First-principles data

Task: estimate the DFT-r2SCAN result for Pd12CuSn3 [P4/mmm].
Answer: a-axis lattice constant 3.992 Å and length of lattice vector c 15.63 Å

Q: What does optB88-vdW give for KB6 [Pm-3m]?
A: The a-axis lattice constant is 4.212 Å.
In experiments on KB6 (Pm-3m), a = 4.233 Å (cubic).

Q: What does PBE+D3 give for orthorhombic calcium metatantalate?
A: The a-axis lattice constant is 11.124 Å, the length of lattice vector b is 7.523 Å and the length of lattice vector c is 5.364 Å.
When it is measured, a = 11.068, b = 7.505, c = 5.378 Å (diffraction, on the paper's own axes).

Q: What does DFT-r2SCAN give for Ge2Sn3C3 [Pm] (-0.75% uniaxial strain along [100])?
A: The a-axis lattice constant is 5.290 Å, the length of lattice vector b is 3.678 Å, the length of lattice vector c is 7.336 Å, the mass density is 6.254 g/cc, the mean nearest-neighbour (NN) spacing is 1.971 Å and the minimum first-shell distance around C is 1.539 Å.

Q: What does DFT-r2SCAN give for cubic perovskite KMnF3 [Pm-3m]?
A: The a-axis lattice constant is 4.184 Å.
Experimentally, it has a = 4.189 Å (cubic perovskite, 298 K).

Q: What does DFT-r2SCAN give for Na2Pb2S3 [C2/m, #12] (+0.75% axial strain in the [001] direction)?
A: The a-axis lattice constant is 14.03 Å, the length of lattice vector b is 4.300 Å, the length of lattice vector c is 7.146 Å, the mass density is 4.577 g/cc, the mean nearest-neighbour (NN) spacing is 2.686 Å and the minimum first-shell distance around S is 2.671 Å.

Task: estimate the DFT-r2SCAN result for As(Si) in Ir3NiSi2 [P-4m2, #115] (1 out of 8).
Answer: a-axis lattice constant 3.928 Å, length of lattice vector c 5.561 Å, doped-site bond distance d_avg, averaged over the 8 nearest neighbours 2.435 Å and ΔV_atom/V_atom 0.888 %

Task: estimate the PBE0 result for Cu3Au-type PtCu3.
Answer: a-axis lattice constant 3.711 Å
In the lab, it shows a = 3.682 Å (ordered Cu3Au type).

Task: estimate the DFT-r2SCAN result for Zn(Ag) (site 3 of 6) in Ag2Cu [P3m1, #156] (1 out of 24).
Answer: a-axis lattice constant 2.818 Å, length of lattice vector c 20.16 Å, doped-site bond distance d_avg, averaged over the 12 nearest neighbours 2.848 Å and ΔV_atom/V_atom -0.544 %

Task: estimate the HSE06+D3 result for In2Ga4Te5Se [Cm, #8] (biaxial ε∥ = -3%, (010) plane).
Answer: a-axis lattice constant 17.33 Å, length of lattice vector b 4.154 Å, length of lattice vector c 10.35 Å, mass density 5.633 g/cc, mean nearest-neighbour (NN) spacing 2.588 Å and minimum first-shell distance around Se 2.435 Å

Task: estimate the DFT-r2SCAN result for Ti2WSn [Cmcm, #63].
Answer: a-axis lattice constant 6.301 Å, length of lattice vector b 9.486 Å, length of lattice vector c 4.591 Å, mass density 9.640 g/cc, mean nearest-neighbour (NN) spacing 2.739 Å and minimum first-shell distance around Sn 2.758 Å

Task: estimate the DFT-r2SCAN result for Hf2AlC [C2/m, #12].
Answer: a-axis lattice constant 5.652 Å, length of lattice vector b 3.264 Å, length of lattice vector c 7.409 Å, mass density 9.950 g/cc, mean nearest-neighbour (NN) spacing 2.445 Å and C–neighbour distance averaged over the 6 closest atoms 2.261 Å
Experimentally, Hf2AlC (P63/mmc) has a density of 9.94 g/cm³ (theoretical density from lattice parameters).

Q: What does DFT-r2SCAN give for a sheet of Ni2TeSe3?
A: The a-axis lattice constant is 7.106 Å and the out-of-plane distance between the outermost atoms is 3.020 Å.

Task: estimate the DFT-r2SCAN result for NaAgN2O4 [Fdd2, #43].
Answer: a-axis lattice constant 7.413 Å, length of lattice vector b 11.02 Å, length of lattice vector c 10.59 Å, mass density 3.422 g/cc, mean nearest-neighbour (NN) spacing 1.522 Å and smallest interatomic separation 1.261 Å
When NaAgN2O4 (Fdd2) is measured, a = 7.913, b = 10.857, c = 10.721 Å (diffraction, on the paper's own axes) and the density is 3.26 g/cm³ (II, 298 K).

Q: What does DFT-r2SCAN give for In2GaAl3Sb6 [Pm]?
A: The a-axis lattice constant is 7.706 Å, the length of lattice vector b is 4.451 Å and the length of lattice vector c is 10.90 Å.

Task: estimate the DFT-r2SCAN result for CrB-type vanadium monoboride (biaxial ε∥ = +1.2%, (100) plane).
Answer: a-axis lattice constant 3.012 Å, length of lattice vector b 8.101 Å, length of lattice vector c 2.993 Å, mass density 5.617 g/cc, mean nearest-neighbour (NN) spacing 2.018 Å and minimum first-shell distance around B 1.803 Å
Measurements on VB (Cmcm) find a = 3.1, b = 8.17, c = 2.98 Å (diffraction, on the paper's own axes). Measurements on unstrained VB (Cmcm) find a density of 5.6 g/cm³.

Task: estimate the DFT-r2SCAN result for W2Ru6SiGe3 [I4mm, #107].
Answer: a-axis lattice constant 4.126 Å, length of lattice vector c 19.38 Å, mass density 12.28 g/cc and mean nearest-neighbour (NN) spacing 2.570 Å

Task: estimate the DFT-r2SCAN result for NbW [Cmmm, #65].
Answer: a-axis lattice constant 3.227 Å, length of lattice vector b 4.543 Å, length of lattice vector c 4.574 Å, mass density 13.71 g/cc, mean nearest-neighbour (NN) spacing 2.786 Å and shortest interatomic distance involving W 2.786 Å

Q: What does DFT-r2SCAN give for Sc4IrCu2Zn [R-3m]?
A: The a-axis lattice constant is 4.600 Å, the length of lattice vector c is 22.59 Å, the mass density is 6.795 g/cc and the mean nearest-neighbour (NN) spacing is 2.776 Å.

Task: estimate the HSE06+D3 result for antifluorite diberyllium carbide.
Answer: a-axis lattice constant 4.254 Å
As measured, it has a = 4.34 Å (CaF2 type).

Q: What does DFT-r2SCAN give for Zr4Fe7Ge6 [Im-3m, #229]?
A: The a-axis lattice constant is 8.050 Å, the mass density is 7.585 g/cc, the mean nearest-neighbour (NN) spacing is 2.590 Å, the minimum first-shell distance around Fe is 2.510 Å and the maximum first-shell Fe–neighbour separation r_max is 2.526 Å.

Task: estimate the DFT-r2SCAN result for TiMoTaO6 [P-31c, #163].
Answer: a-axis lattice constant 5.130 Å, length of lattice vector c 8.902 Å, mass density 6.888 g/cc and mean nearest-neighbour (NN) spacing 1.991 Å

Task: estimate the DFT-HSE06 result for rock-salt CaO [Fm-3m].
Answer: a-axis lattice constant 4.798 Å, mass density 3.372 g/cc, mean nearest-neighbour (NN) spacing 2.399 Å, minimum first-shell distance around O 2.399 Å and maximum first-shell O–neighbour separation r_max 2.399 Å
In experiments on it, a = 4.8 Å (cF8) and the density is 3.34 g/cm³ (cubic, 298 K).

Task: estimate the DFT-r2SCAN result for Nb4W5Mo [P4/mmm, #123].
Answer: a-axis lattice constant 3.208 Å and length of lattice vector c 16.11 Å